Calculated properties

| compound | space group | case | method | remark | result | experimental value |
|---|---|---|---|---|---|---|
| Ca2AlTaO6 | Fm-3m | - | r²SCAN | - | total (electronic + ionic) dielectric constant 112 | Ca(Al0.5Ta0.5)O3 (alloy, perovskite, P21/c): static permittivity = 20 (ceramic, microwave frequency) |
| hexagonal Zr2Ni3Zn | P63/mmc | - | r²SCAN | - | Fermi-level DOS projected onto Zr 4d orbitals (per eV per Zr atom) 1.58; Fermi-level DOS projected onto Ni 3d orbitals (per eV per Ni atom) 0.75; Fermi-level DOS projected onto Zn 3d orbitals (per eV per Zn atom) 0.022 | - |
| hexagonal CdS | - | +1% uniaxial deformation along [0001] | r²SCAN | - | volume per atom 25 Å³/atom | unstrained CdS (P63mc): volume = 25.12 Å³/atom (diffraction) |
| trigonal BaLuHO2 | P3221 | - | HSE06 | - | theoretical lowest direct bandgap 5.40 eV; theoretical band gap with SOC 5.16 eV | - |
| tetragonal Ba2Au3Zn4Bi | P-4m2 | - | r²SCAN | - | ε″ (interband, 3 eV) 10; ε″ (interband, 5 eV) 6.0 | - |
| triclinic CuZn14Ga4Al5V8N32 | P1 | Li substitutional on Zn (Li_Zn) | r2SCAN, against HSE06's band edges | - | acceptor energy level EA measured from the top of the valence band 0.42 eV; trap depth of the deepest defect level, relative to the nearest band edge 0.42 eV; acceptor-related emission peak energy 1.94 eV; classical capture barrier 3.78 eV | - |
| monoclinic C4H4MnN8O2 | P21/c | - | r2SCAN+rVV10 | - | vibrational Helmholtz energy A_vib at 50 K 163 meV per atom; vibrational Helmholtz energy A_vib at 100 K 162 meV per atom; vibrational Helmholtz energy A_vib at 200 K 154 meV per atom; vibrational Helmholtz energy A_vib at 298 K 142 meV per atom; vibrational Helmholtz energy A_vib at 600 K 81 meV per atom; vibrational Helmholtz energy A_vib at 1000 K -42 meV per atom | - |
| monoclinic La3Au4Ga7 | C2/m | - | r²SCAN | - | Fermi-level DOS projected onto La 5d orbitals (per eV per La atom) 0.57; Fermi-level DOS projected onto La 4f orbitals (per eV per La atom) 0.086; Fermi-level DOS projected onto Au 5d orbitals (per eV per Au atom) 0.080; Fermi-level DOS projected onto Ga 4s orbitals (per eV per Ga atom) 0.050; Fermi-level DOS projected onto Ga 4p orbitals (per eV per Ga atom) 0.29 | - |
| TaNb5Ru6 | Immm | - | r²SCAN | - | N(EF) with SOC 0.63 per eV per atom; atomisation energy per atom including spin-orbit effects 6.66 eV per atom | - |
| monoclinic CaH2P2O7 | C2/c | Na substitutional on Ca (NaCa) | DD-RSH-CAM | further charges may be stable | (0/1-) CTL above the VBM 3.51 eV; (0/1-) CTL below the CBM 7.17 eV | - |
| CaYPd6 | P4/mmm | - | r²SCAN | - | ħω_p 4.31 eV; square root of the mean-square Fermi velocity 4.09 ×10⁵ m/s; ρλ 13.8 ×10⁻¹⁶ Ω m²; lowest plasma frequency ωp 4.30 eV; largest principal plasma frequency 4.32 eV; ρ × λ (best axis) 13.6 ×10⁻¹⁶ Ω m² | - |
| tetragonal SrHfCoAs2 | I-4m2 | - | HSE06 | - | volume per atom 22 Å³/atom | - |
| orthorhombic NbNi6Sb | Pmm2 | - | r²SCAN | - | N(EF) with SOC 0.68 per eV per atom | - |
| orthorhombic V4MnRu | Cmmm | - | r²SCAN | - | average Bader volume of V 11.3 Å^3; average Bader volume of Mn 13.8 Å^3; average Bader volume of Ru 19.0 Å^3 | - |
| tetragonal RuPt2AuAl2 | P-4m2 | - | r²SCAN | - | c-axis resistivity–mean free path product 45.94 10⁻¹⁶ Ω m² | - |
| tetragonal MnNi6Zn | P4/mmm | j: 0.2, double counting: fixed, bands: pbesol, kelvin: 600 | PBEsol+DMFT at 600 K with J = 0.2 eV and a fixed double counting | - | magnetic-ion contribution to the states at the poorer edge of the DMFT gap (0 if there is no gap or a wide band sets it) 0.00 % | - |
| hexagonal Ca5MnPb3 | P63/mcm | - | r²SCAN | - | D_calc 5.50 g/cm³ | - |
| YCo4B | P6/mmm | - | r²SCAN | - | boron site moment -0.08 Bohr magnetons | - |
| monoclinic HfZrS3 | C2/m | - | r²SCAN | - | elastic shear modulus 52.3 GPa; elastic modulus 131 GPa; Poisson's ratio ν 0.25; D_calc 6.02 g/cm³; bulk modulus B 86.4 GPa; universal anisotropy index A^U 0.71 | - |
| wurtz-stannite AgCd2GaS4 | - | -1.2% uniaxial deformation along [001] | PET-OMAD-S+D3(BJ) (machine-learned potential) | - | strain energy per atom 0.756 meV per atom; σ_uniaxial (tensile > 0) -0.898 GPa | - |
| triclinic C4H4O5N | P-1 | - | r2SCAN+rVV10 | - | volume per atom 9 Å³/atom | volume = 9.84 Å³/atom (293 K, diffraction) |
| BaMn6O12 | C2/m | - | r2SCAN+U | - | me* 8.30 m₀ | - |
| monoclinic Al2TaNbO8 | Cm | under biaxial strain of -1% in the (100) plane | r²SCAN | - | hole effective mass (harmonic mean over directions) 2.863 m₀; strain energy per atom 2.866 meV per atom; average in-plane stress (tensile positive) -3.684 GPa | - |
| GdOs2CP | Cmcm | - | r²SCAN | - | r.m.s. amplitude of vibration of carbon parallel to the a axis at 298 K 0.077 Å; root-mean-square displacement of carbon atoms along b at 298 K 0.062 Å; C c-axis RMS displacement at 298 K 0.074 Å; r.m.s. amplitude of vibration of phosphorus parallel to the a axis at 298 K 0.064 Å; root-mean-square displacement of phosphorus atoms along b at 298 K 0.065 Å; P c-axis RMS displacement at 298 K 0.063 Å | - |